Calculated properties

compound; space group; case; expt.; method; remark; result
ordered Sn0.5Ge1.5C; #156; neutral vacancy on the C sublattice (VC) (next to 1 Ge and 3 Sn), simulation box of 24 atoms; -; DFT (PBEsol); -; density of states within about 0.4 eV of the Fermi level 0.220 states/eV per atom
LaCuSnSe3; #11; -; -; r²SCAN+rVV10; -; "bulk over shear modulus 2.07; longitudinal sound speed 3.52 km/s; transverse sound speed 1.91 km/s; mean sound speed 2.13 km/s; Debye temperature 214 K; minimum lattice thermal conductivity 0.47 W/(m K)"
SrSeO3; P21/c; -; -; r²SCAN shifted to the HSE06 gap; -; "onset of direct absorption at 1 per μm 5.95 eV; calculated onset above band gap 0.05 eV; onset of direct absorption at 10 per μm 6.11 eV; direct absorption at 589 nm 0.00 per μm; efficiency of an ideal solar cell 0.5 μm thick by direct absorption 0.0 %"
CaMn2C2; I4/mmm; -; -; r2SCAN meta-GGA; -; "colour CIELAB (L*) 69; colour CIELAB (a*) 3; colour CIELAB (b*) 13; colour CIELAB (C*) 14"
Pb3SnTe4; #123; n-type conduction; -; r²SCAN + SOC; The undoped crystal's own electrons and holes change the coefficient by 10 μV/K or more up to 10¹⁹ per cm³ at 300 K, up to 10¹⁹ at 600 K and up to 10²⁰ at 900 K, and the second set's often at heavier doping and lower temperature too. Those values hang on the gap, and on giving electrons and holes the same relaxation time. r2SCAN usually makes a gap too narrow. HSE06 gives these bands a gap of 0.06 eV; "Seebeck coefficient at 300 K (doping 1e+19 per cm³) -96 μV/K; Seebeck coefficient at 300 K (doping 1e+20 per cm³) -52 μV/K"
Pt5Te4; #14; -; -; r2SCAN meta-GGA; -; "elastic constant (C44) 47.7 GPa; elastic constant (C55) 32.2 GPa; elastic constant (C66) 73.8 GPa; elastic constant (C15) 2.1 GPa; elastic constant (C25) 3.2 GPa; elastic constant (C35) -1.1 GPa"
Fe2AuAl; I4/mmm; -; -; r2SCAN meta-GGA; -; "log moment slope with log volume 0.57; hydrostatic bulk modulus 152 GPa"
C40 titanium disilicide; -; -1% (10-10) biaxial strain; unstrained TiSi2 (Fddd): volume = 14.14 Å³/atom (diffraction); r2SCAN meta-GGA; -; volume 13.7 Å³ per atom
La2Sc2Ga2O; I4/mmm; -; -; r2SCAN meta-GGA; -; magnetic moment 0.00 μB per atom
vanadium pentoxide; #43; -; V2O5 (Pmmn): electronic permittivity = 4, refractive index = 2.42; r2SCAN meta-GGA; -; "electronic permittivity 3.12; ionic permittivity 2.62; refractive index 1.77; birefringence 0.298; reflectance below the gap 0.077; electronic polarisability 13.8 Å³ per formula unit"
Mg4As2O9; #165; -; -; r2SCAN meta-GGA; -; bulk modulus 166 GPa
ordered CaHf0.5Zr0.5O3; #14; vacancy on the O sublattice (VO), at (0.35, 0.04, 0.25) on a 4e lattice site; -; r²SCAN with HSE06 band edges; further charges may be stable; "zero phonon line (hole capture at charge +1) 3.57 eV; mean phonon energy (hole capture at charge +1) 53 meV; emission peak if radiative (hole capture at charge +1) 2.44 eV"
InMo3Se3; #176; p-type conduction; -; HSE06 + SOC; -; "Seebeck coefficient at 300 K (doping 1e+18 per cm³) 9 μV/K; Seebeck coefficient at 300 K (doping 1e+19 per cm³) 13 μV/K; Seebeck coefficient at 300 K (doping 1e+20 per cm³) 17 μV/K"
Cu3(SeO3)2F2; #12; -; -; r²SCAN+rVV10; -; volume 13.0 Å³ per atom
V10Ga6C; #162; -; -; r2SCAN meta-GGA; -; "resistivity times mean free path along worst axis 31.1 ×10⁻¹⁶ Ω m²; spin polarisation of current -10 %"
Cs3CdCl5; #140; neutral vacancy on the Cl sublattice (VCl) (6-fold site), simulation box of 36 atoms; -; r²SCAN+D4; -; "net spin moment of the cell 1 μB; largest spin moment on one atom 0.233 μB"
Y4O(NO3)(OH)9; P21; -; -; r2SCAN meta-GGA; -; "largest Pockels coefficient 0.74 pm/V; largest n3r 3.81 pm/V; largest n3r over the permittivity along the field 0.48 pm/V"
lithium hafnate; #15; Nb-on-Hf substitution (NbHf); -; r²SCAN with HSE06 band edges; -; "unpaired electrons (charge +1) 0.00; unpaired electrons (charge 0) 1; unpaired electrons (charge -1) 2; unpaired electrons (charge -2) 3"
Lu(SeO3)F; #14; -; -; HSE06 hybrid DFT; -; volume 13.2 Å³ per atom
ordered Cd0.75Zn0.25Te; #160; -; -; Stillinger-Weber (force field); -; volume 32.4 Å³ per atom
Hf2NbSi2; #127; -; -; the Boltzmann equation for a metal (on r²SCAN's electron-phonon coupling, with PBEsol's spin-orbit correction); -; "mean free path of electrons at 300 K in r2SCAN, with any correction for spin-orbit coupling 12.5 nm; phonon-limited resistivity at 300 K 16.48 μΩ cm; resistivity at 300 K of a square wire 8 nm wide in r2SCAN, with any correction for spin-orbit coupling 41.5 μΩ cm; Drude lifetime of the electrons at 300 K in r2SCAN, with any correction for spin-orbit coupling 22.8 fs; ratio of the highest to the lowest resistivity by direction in r2SCAN, with any correction for spin-orbit coupling 1.19; phonon-limited resistivity at 300 K along the best direction in r2SCAN, with any correction for spin-orbit coupling 15.62 μΩ cm"
(010) RhPtGe2 surface; #31; 16.6 Å thick layer; -; HSE03; doubtful: it includes the strain energy of another functional's geometry; surface energy 2.09 J/m²
Ba2LaInTe5; Cmc21; (100) surface, ending in half a plane of Ba2LaInTe5 over Ba2LaInTe5; -; r²SCAN+rVV10; -; calculated gap at face 0.83 eV
Au2In3Sn; #115; neutral vacancy on the In sublattice (VIn) (site 1 of 3), simulation box of 24 atoms; -; r2SCAN meta-GGA; -; density of states within about 0.4 eV of the Fermi level 0.327 states/eV per atom
LaGdO2I2; #99; -; -; r²SCAN+rVV10; -; "nearest neighbours (Gd–O) 2.30 Å; nearest neighbours (La–O) 2.37 Å; nearest neighbours (Gd–I) 3.42 Å; nearest neighbours (La–I) 3.44 Å"
Li4SnIrO6; #5; -; -; r²SCAN shifted to the HSE06 gap; -; "refractive index at long wavelengths 2.22; electronic permittivity 4.95; refractive index at 589 nm 2.17; birefringence at long wavelengths 0.479; birefringence at 589 nm 1.622; onset of direct absorption at 1 per μm 1.72 eV"
RbYSTe; #160; -; -; r2SCAN meta-GGA; -; "lowest optical phonon at the zone centre (negative if imaginary) 69.60 cm⁻¹; mean electronic relative permittivity 5.288; long-wavelength refractive index (mean over directions) 2.300; birefringence (extraordinary less ordinary index) -0.338"
Ag6ZnAl5; #12; -; -; r2SCAN meta-GGA; -; "permittivity at 633 nm (ε1) -18; permittivity at 633 nm (ε2) 20"
Ba2Pb4HfO8; I4/mmm; at 9 GPa; -; r2SCAN meta-GGA; -; calculated smallest direct gap 1.159 eV
Cs2MgGeTe4; C2/c; -; -; HSE06 hybrid DFT; -; calculated band gap 1.30 eV
ScZrRuFe; F-43m; -0.75% biaxial strain in the (001) plane; -; PET-OMat-S (machine-learned potential); -; lowest optical phonon at the zone centre (negative if imaginary) 177.0 cm⁻¹
In2Ga5P2As5; #44; -; -; HSE06 hybrid DFT; -; "calculated widest gap near the Fermi level 1.196 eV; calculated gap between filled and empty levels 1.196 eV"